First-principles data

MACE-MPA-0 (machine-learned potential) run on V₄FeCo₅Al₂ [I4/mmm] (remark: doubtful: it relaxed to a cell whose proportions differ from the given one's by over 8%) finished: V/N = 11.7 Å3/atom
r²SCAN run on ScGaO₃ [R3̄], calculated at 600 K finished: percentage ratio of third-order to harmonic forces under classical thermal sampling = 20, percent of heat-carrying phonon scattering due to four-phonon processes = 9, percentage of κ_lat carried by phonon coherences = 16
r²SCAN run on YMg₃N₃ [P6₃/mmc] finished: density = 3.68 g/cm³, decomposition energy ΔE_d (compound minus competing phases) = 51 meV atom⁻¹, cohesive energy = 4.54 eV atom⁻¹
r2SCAN+rVV10 run on Sr3YS4 [Cmmm] finished: reflectivity at 450 nm = 10 %, reflectivity at 550 nm = 6 %, reflectivity at 633 nm = 3 %, reflectivity at 650 nm = 3 %
r2SCAN+rVV10 run on Pnma Ca3SiO(001) on P-3m1 ZrSe2(0001), fit 2 finished: interfacial work of separation = 1.12 J/m², minimum interfacial distance = 2.81 Å
r2SCAN+rVV10 shifted to the HSE06 gap run on CsCaTmBr₆ [P312] (remark: 4f levels left out) finished: energy at which direct absorption first reaches 1 per micrometre = 6.14 eV, calculated offset of the absorption onset above the band gap = 0.05 eV, energy at which direct absorption first reaches 10 per micrometre = 6.24 eV, direct absorption coefficient at 589 nm = 0.00 per μm, η_max of an ideal 0.5 μm thick solar cell (direct transitions only) = 0.0 %
r2SCAN shifted to the HSE06 gap + SOC run on Fr₂Sr₂BiSb [P4mm] finished: calculated offset of the absorption onset above the band gap = 0.48 eV, energy at which direct absorption first reaches 10 per micrometre = 1.99 eV, direct absorption coefficient at 589 nm = 12 per μm, η_max of an ideal 0.5 μm thick solar cell (direct transitions only) = 22.2 %
r2SCAN + SOC run on CsCu₃O₂ [P3̄m1] finished: valence-band spin-splitting energy = 0.00 meV, coefficient α of the SOC-induced valence-band spin splitting = 0.00 eV Å, spin-splitting energy ΔE (CB) = 0.00 meV, conduction band spin splitting parameter α_c = 0.00 eV Å
PBEsol + SOC run on Ta₂MoRh [Fm3̄m] finished: Δ_SC = 0.98 meV, relative spread of the superconducting gap = 61 %, London penetration length = 52 nm, coherence length in the superconducting state = 50 nm, electronic specific heat coefficient γ including electron-phonon enhancement = 15 mJ/(K² mol of formula units), D(E_F) including both spins = 0.88 per eV per atom
r2SCAN+rVV10 run on Ta₄SeS [P4mm] finished: free-carrier plasma frequency = 2.68 eV, rms Fermi velocity ⟨v_F²⟩^(1/2) = 2.79 ×10⁵ m/s, ρλ = 22.2 ×10⁻¹⁶ Ω m², ħω_p,min = 2.05 eV, ħω_p (max) = 2.94 eV, ρ × λ (best axis) = 18.4 ×10⁻¹⁶ Ω m²
r2SCAN + SOC run on Ti2VNi9 [P4/mmm] finished: magnetocrystalline anisotropy coefficient = -0.021 MJ/m³, MCA energy = -0.018 meV per magnetic atom, spin magnetisation = 0.11 T
r²SCAN run on Ni₂CrSe₄ [P1̄] finished: average volume of nickel atoms by Bader partitioning = 11.3 Å³, average volume of chromium atoms by Bader partitioning = 10.5 Å³, average volume of selenium atoms by Bader partitioning = 23.7 Å³
SOGGA run on zincblende zinc(II) selenide, +1.5% uniaxial strain parallel to [001] finished: V/N = 22.2 Å3/atom [measured: unstrained ZnSe (F-43m): volume 22.76 Å³/atom (diffraction)]
r²SCAN run on BaAlSi₅O₂N₇ [P1] finished: ΔE_f = -1.78 eV atom⁻¹
r2SCAN+rVV10 run on Rb₃K₃MgBr₈ [R3̄m] finished: average net Bader charge per Rb atom = 0.84 e, average net Bader charge per K atom = 0.84 e, average net Bader charge per Mg atom = 1.72 e, average net Bader charge per Br atom = -0.85 e
GGA-PBEsol run on BaCdAu2Ag [F222] finished: DOS within ~0.4 eV of E_F = 0.406 states/eV per atom